First-principles data

Crystal, Space group, System, Method, Remark, Result, lab value
tetragonal Cd2GeTe4, "I-4, no. 82", on the lattice of Hg2GeTe4, SevenNet-l3i5 (machine-learned potential), -, lowest zone-centre optic mode frequency (negative when imaginary) 43.69 1/cm, -
Ag2MnSiSe4, I-42m, -, r2SCAN+rVV10, -, mean local plus induced spin moment per Mn atom 5 Bohr magnetons, -
monoclinic Sc3SiSe, "P2_1/m, no. 11", -, r²SCAN, -, rigidity modulus 42.0 GPa; Young's modulus of elasticity 105 GPa; Poisson coefficient 0.25; density 3.66 g/cm³; bulk modulus B 70.7 GPa; universal elastic anisotropy index 0.85, -
Cu2InAlSe4, I-42m, -, r2SCAN + SOC, "The undoped crystal's own electrons and holes change the coefficient by 10 μV/K or more up to 10¹⁹ per cm³ at 600 K and up to 10¹⁹ at 900 K, and the second set's often at heavier doping and lower temperature too. Those values, of which some even have their sign reversed, hang on the gap, and on giving electrons and holes the same relaxation time. r2SCAN usually makes a gap too narrow. HSE06 gives these bands a gap of 1.14 eV", intrinsic Seebeck coefficient at 300 K -518 μV K⁻¹; intrinsic Seebeck coefficient at 600 K -246 μV K⁻¹; intrinsic Seebeck coefficient at 900 K -160 μV K⁻¹, -
tetragonal GaPdNb2, "P4/mmm, no. 123", -, r²SCAN, -, imaginary part of the interband dielectric function at 3 eV 14; imaginary part of the interband dielectric function at 5 eV 9.4, -
tetragonal In2AgSbTe2, "I-4m2, no. 119", -, r2SCAN + SOC, "The undoped crystal's own electrons and holes change the coefficient by 10 μV/K or more up to 10¹⁹ per cm³ at 300 K, up to 10¹⁹ at 600 K and up to 10²⁰ at 900 K, and the second set's often at heavier doping and lower temperature too. Those values, of which some even have their sign reversed, hang on the gap, and on giving electrons and holes the same relaxation time. r2SCAN usually makes a gap too narrow. HSE06 gives these bands a gap of 0.28 eV", "conductivity-to-relaxation-time ratio (undoped, a direction, 300 K) 0.33 ×10¹⁸ per Ω m s; conductivity-to-relaxation-time ratio (undoped, a direction, 600 K) 1.0 ×10¹⁸ per Ω m s; conductivity-to-relaxation-time ratio (undoped, a direction, 900 K) 2.0 ×10¹⁸ per Ω m s; c-axis electrical conductivity per relaxation time σ/τ of the undoped material at 600 K 0.86 ×10¹⁸ per Ω m s; c-axis electrical conductivity per relaxation time σ/τ of the undoped material at 900 K 1.7 ×10¹⁸ per Ω m s", -
hexagonal Rb3P, "P6_3/mmc, no. 194", -, HSE, -, density 2.916 g/cm³; mean nearest-neighbour (NN) spacing 3.466 Å; unit-cell parameter a 5.985 Å; lattice parameter c 10.55 Å; mean distance between the Rb site and its first-shell neighbors 3.797 Å, -
Ba3LaTa3O12, R3m, -, r²SCAN, has imaginary modes; without LO-TO splitting, maximum zone-center phonon frequency (no LO-TO splitting) 855 1/cm, -
monoclinic MoNb8TiCu8Na2Cs20Te40, "C2, no. 5", -, r2SCAN+rVV10, -, density 4.88 g/cm³; decomposition energy ΔE_d (compound minus competing phases) 31 meV/atom; atomisation energy per atom 3.53 eV per atom, -
Zr2Cd, I4/mmm, -, r²SCAN, -, plasma frequency 4.15 eV; Fermi velocity v_F (rms) 4.11 ×10⁵ m/s; resistivity–mean free path product (ρλ) 13.2 ×10⁻¹⁶ Ω m²; lowest plasma frequency ω_p 3.93 eV; plasma frequency along the direction where it is highest 4.26 eV; ρλ product along the best axis 11.6 ×10⁻¹⁶ Ω m², -
hexagonal Ni2AsTe, "P-6m2, no. 187", -, r²SCAN, -, rigidity modulus 39.4 GPa; Young's modulus of elasticity 107 GPa; Poisson coefficient 0.36; density 8.20 g/cm³; bulk modulus B 123 GPa; universal elastic anisotropy index 0.23, -
tetragonal Pt4Sr2LiGe3, "P-4m2, no. 115", -, r²SCAN, -, Pt 5d orbital occupancy per atom 9.2; Pt 5d-band center vs. E_F (occupied states) -3.54 eV; Ge 4s orbital occupancy per atom 1.6; Ge 4s-band center vs. E_F (occupied states) -9.10 eV; Ge 4p orbital occupancy per atom 3.1; Ge 4p-band center vs. E_F (occupied states) -3.65 eV, -
tetragonal SnBaCl4, "P4/mmm, no. 123", -, PET-MAD-S 1.6 (machine-learned potential), -, compression modulus 38 GPa, -
orthorhombic LiN, "Immm, no. 71", -, r²SCAN, -, ΔE_f -0.39 eV per atom, -
monoclinic NiNbZr, "P2_1/m, no. 11", -, r²SCAN, -, unscreened free-electron (Drude) plasma energy 4.27 eV; minimum unscreened plasma energy over polarizations 2.74 eV; energy of the lowest plasmon mode 15.51 eV; plasmonic FOM (−Re ε/Im ε) at 633 nm 0.25; solar absorptivity of the opaque material 36 %; visible light transmittance of a 10 nm film 19 %, -
hexagonal InRhHf, "P-62m, no. 189", -, r²SCAN, -, compression modulus 153 GPa, -
tetragonal Zn5PdMg2, "I4/mmm, no. 139", -, r²SCAN, -, Pd 4d partial density of states at the Fermi level per eV per Pd atom 0.16; Zn 3d partial density of states at the Fermi level per eV per Zn atom 0.007, -
tetragonal Ag4Cl2IBr, "I-4, no. 82", -, GGA-PBEsol, -, ΔE_f -0.38 eV per atom, -
C14H11LiO4, P-1, "C vacancy, site 2i at 0.01 0.29 0.78, in equilibrium with the phases into which the crystal would decompose", r2SCAN+rVV10 with HSE06 band edges, further charges may be stable, midgap formation energy 0.55 eV, -
orthorhombic Tl2KSb, "Cmcm, no. 63", -, r2SCAN+rVV10, -, Tl 6s partial density of states at the Fermi level per eV per Tl atom 0.048; Tl 6p partial density of states at the Fermi level per eV per Tl atom 0.21; Sb 5s partial density of states at the Fermi level per eV per Sb atom 0.048; Sb 5p partial density of states at the Fermi level per eV per Sb atom 0.15, -
trigonal TiInSbO6, "P-31c, no. 163", free holes, r2SCAN + SOC, "The holes are so heavy that they may hop rather than move in bands, which the calculation assumes", peak τ-scaled power factor σS²/τ at 300 K 27 ×10¹⁰ W/(m K² s); peak τ-scaled power factor σS²/τ at 600 K 32 ×10¹⁰ W/(m K² s); peak τ-scaled power factor σS²/τ at 900 K 33 ×10¹⁰ W/(m K² s), -
TiNb2Mo, Immm, -, r²SCAN, "metallic, and in good metals electrons carry most of the heat", ratio of bulk to shear moduli (K/G) 3.43; longitudinal wave speed c_L 5.47 km/s; transverse acoustic velocity 2.50 km/s; mean acoustic wave velocity 2.82 km/s; θ_D 326 K; glass limit of κ_lat 0.88 W/(m K), "TiNb2Mo (alloy, Im-3m): Debye temperature 322 K (calorimetric, T^3 term of low-temperature heat capacity)"
rhombohedral MoNa3O3F3, "R3, no. 146", -, HSE, -, computed minimum direct energy gap 5.75 eV; computed band gap including spin-orbit coupling 5.58 eV, -
cubic Zn4P6N12S, "I-43m, no. 217", at 300 K, r²SCAN, -, median velocity of the phonons responsible for heat conduction 4.1 km/s, -
rhombohedral Ca4SSe3, "R-3m, no. 166", -, PET-MAD-S 1.6 (machine-learned potential), -, compression modulus 53 GPa, -
orthorhombic InSrI2Br, "Cmcm, no. 63", -, r2SCAN+rVV10, -, computed minimum direct energy gap 3.36 eV; computed band gap including spin-orbit coupling 2.97 eV, -
rhombohedral Al2GaBSb4, "R3m, no. 160", -, PET-OMat-S (machine-learned potential), -, cell volume per atom 27.2 Å3/atom, -
monoclinic TcScCa2O6, "P2_1/c, no. 14", -, r²SCAN, -, magnetic polarization J 0.20 T; Fermi-level spin polarization 100 %, -
rhombohedral AuAg3Se2, "R32, no. 155", -, DFT-LDA, -, DOS within ~0.4 eV of E_F 0.102 states/eV per atom, -
monoclinic BeAg2SiO4, "Pc, no. 7", -, r²SCAN, -, cell volume per atom 11.2 Å3/atom, -
Fm-3m LaMg3(110) on an Ia-3 Lu2O3(110) substrate, -, -, r2SCAN+rVV10 with HSE06 band edges, this method failed a lab check: a barrier's change between two metals on one substrate, E_c − E_F at the interface 1.35 eV; E_F − E_v at the interface 4.36 eV, -
rhombohedral WY6O12, "R-3, no. 148", -, r2SCAN shifted to the HSE06 gap, -, RI (long-wavelength limit) 2.01; high-frequency dielectric constant ε_∞ 4.03; real part of the complex refractive index at 589 nm 2.05; birefringence Δn at long wavelengths 0.039; 589 nm birefringence 0.041; Abbe coefficient 32, -